First-principles data

CrCl3 in P3212, sheet, 2 layers
functional: rev-vdW-DF2
cleavage energy: 0.16 J/m2

trigonal MoNb2TiC4 in #156
functional: r2SCAN meta-GGA
formation energy: -0.59 eV/atom

HfBO in P-3m1
functional: r²SCAN+rVV10
width of the clear window above the lowest plasmon: 0.08 eV
width of the hyperbolic range of photon energy: 0.70 eV
chroma C*: 8
lightness L*: 59
redness a*: 1
yellowness b*: -7

cubic SnCu4Zr in #216
functional: r2SCAN meta-GGA
width of the hyperbolic range of photon energy: 0.00 eV
chroma C*: 7
lightness L*: 86
redness a*: -1
yellowness b*: 7
least plasma energy over polarisations: 3.88 eV

tetragonal Rh2PtO4 in #131
functional: r2SCAN meta-GGA
largest atomic moment: 0.58 μB
magnetisation: 0.34 T
size of the spin polarisation at Fermi level: 81 %
lead of parallel spins over the best other order: 33 meV per magnetic atom

Li2IrSi in F-43m
functional: HSE06 hybrid DFT
volume: 12.0 Å³/atom

orthorhombic BaRaSiSeS3 in #62
functional: r²SCAN+rVV10
volume: 28.2 Å³/atom

tetragonal AlZn2CuTe4 in #121
functional: r²SCAN+rVV10
magnetic moment: 0.00 μB/atom

HfSSe in P-3m1
functional: PBE+D3(BJ)
volume: 23.0 Å³/atom

AlBN2 in P-4m2, +1.5% biaxial strain in the (001) plane
functional: GW (G0W0 from PBE)
calculated smallest direct gap: 4.404 eV

monoclinic Al2Ag3Te4I in #8
functional: r²SCANh
calculated band gap: 1.19 eV

monoclinic Mn4NBr5 in #12
functional: r²SCAN+U+rVV10
formation energy: -0.96 eV/atom

protoenstatite (MgSiO3)
functional: r2SCAN meta-GGA
electronic permittivity: 2.68
lowest optical vibration at Γ: 78 cm⁻¹
highest vibration at Γ, with the longitudinal shift: 1158 cm⁻¹
expt.: MgSiO3 (Pbca): electronic permittivity 2.69 (along b, 60 K, polarised infrared reflectance)

orthorhombic CoKRbO3 in #40, transition: Néel
functional: r²SCAN+U fit to orders
mean-field Néel temperature by the fit to orders: 1241 K
Curie-Weiss temperature by the fit to orders: -1285 K
magnon bandwidth by the fit to orders: 126 meV
magnon speed by the fit to orders: 55.4 km/s

tetragonal MgRb2Cl4 in #139
functional: r2SCAN meta-GGA
hole self-trapping energy: 0.99 eV
depth of the self-trapped hole's level: 2.77 eV
hole hopping barrier: 0.25 eV

2H-SnS2 in P-3m1, +1% biaxial strain in the (0001) plane, other dimensions held
functional: DFT-LDA
energy relative to the unstrained cell: 2.114 meV/atom
mean in-plane stress, positive in tension: 1.630 GPa

GaBAsSb in R3m
functional: HSE06@PBE
calculated smallest direct gap: 1.522 eV

tetragonal BiOI
functional: r²SCAN+rVV10
lowest optical vibration at Γ: 46 cm⁻¹
highest vibration at Γ, with the longitudinal shift: 497 cm⁻¹

CsCl-type AlIr, at 10 GPa
functional: DFT (PBEsol)
volume: 12.9 Å³/atom

rhombohedral Al2PAs in #160
functional: DFT (PBEsol)
bulk modulus: 79 GPa

monoclinic MgCl2O4 in #15
functional: r²SCAN+rVV10
magnetic moment: 0.00 μB/atom

orthorhombic CoBa4O5 in #71
functional: r2SCAN meta-GGA
density: 6.14 g/cm³
energy above competing phases: 35 meV/atom
cohesive energy: 5.17 eV/atom
states at Fermi level: 0.17 per eV per atom

antifluorite Mg2Sn in Fm-3m, at 2 GPa
functional: MACE-MPA-0 (machine-learned potential)
remark: without LO-TO splitting
highest zone-center phonon: 214 cm-1
expt.: Mg2Sn (antifluorite, Fm-3m) at ambient pressure: highest zone-centre phonon 221 cm⁻¹ (ceramic, 300 K, Raman spectroscopy)

ilmenite-type NaNbO3 in R-3
functional: r2SCAN meta-GGA
magnetic moment: 0.00 μB/atom